Simulation summary

rhombohedral CsGeCl3 (space group R3m) by r²SCAN and r²SCAN+rVV10 → largest linear electro-optic coefficient 27.5 pm/V, maximum n³r 212 pm/V, highest n³r normalized by the relative permittivity in the field direction 18.9 pm/V
ZrSiO4 (space group I41/amd), Zr vacancy by r²SCAN with HSE06 band edges → zero-phonon transition energy for electron capture by the q = -3 defect 4.05 eV, d$_{FC}$ (electron capture, initial charge state -3) 1.34 eV, mean phonon energy ħω for electron capture at q = -3 81 meV, Huang–Rhys factor S (lower bound, electron capture, q = -3) 16.6, classical electron capture barrier ΔE$_{b}$ (initial charge -3) 1.36 eV, luminescence band maximum for radiative capture of an electron by the defect with charge -3 2.70 eV
InAlP$_{2}$ (space group P$\bar{4}$m2, #115), P antisite on the In site, optimal growth conditions for forming the defect by r²SCAN with HSE06 band edges → defect formation energy E^f for a mid-gap Fermi level 1.85 eV
wurtzite beryllium monoxide (space group P6$_{3}$mc, #186), O monovacancy by PBE0 → metastable acceptor ionization energy (0/−1) 8.96 eV, metastable (−1/−2) level relative to the valence band maximum 8.63 eV, metastable (−2/−3) level relative to the valence band maximum 9.33 eV
YBiNi2O6 (space group R3) by r²SCAN+U → magnitude of the Ni spin magnetic moment with spin-orbit coupling 1.67 μB
Ag$_{2}$Zn$_{3}$ (space group C2/m, #12) by r2SCAN → average volume per atom 15 Å^3/atom
HfIn (space group P2$_{1}$/m, #11), with the lattice vectors of NbIn by HSE06 → computed electronic band gap 0.0 eV
cubic hafnium dioxide (space group Fm$\bar{3}$m, #225) by r2SCAN → B/G 2.20, longitudinal sound velocity 6.35 km/s, transverse sound velocity 3.38 km/s, average sound speed v$_{avg}$ 3.77 km/s, Debye temperature θ$_{D}$ 508 K, amorphous limit of the lattice thermal conductivity 1.5 W m-1 K-1; vs measured: HfO2 (P21/c): Debye temperature = 484 K (polycrystal, from elastic constants, from sonic-resonance elastic moduli)
ZrSeS (space group P2$_{1}$/m, #11) by r²SCAN+rVV10 → elastic shear modulus 23.8 GPa, modulus of elasticity in tension 58.1 GPa, Poisson's ratio (μ) 0.22, crystal density 4.59 g cm⁻³, incompressibility K 27.2 GPa, A$_{U}$ 4.5
CeY3Ru3 (space group R3m) by r2SCAN → Ce 5d PDOS at E$_{F}$ (states/eV/Ce atom) 0.36, Ce 4f PDOS at E$_{F}$ (states/eV/Ce atom) 0.37, Y 4d PDOS at E$_{F}$ (states/eV/Y atom) 0.43, Ru 4d PDOS at E$_{F}$ (states/eV/Ru atom) 0.30
vanadium(IV) selenide (space group R$\bar{3}$m, #166) by r²SCAN+rVV10 → Bader partial charge averaged over V sites 1.40 e, Bader partial charge averaged over Se sites -0.70 e
tungsten(VI) chloride (space group R$\bar{3}$, #148) by r²SCAN+rVV10 → E$_{coh}$ (SOC) 3.35 eV atom⁻¹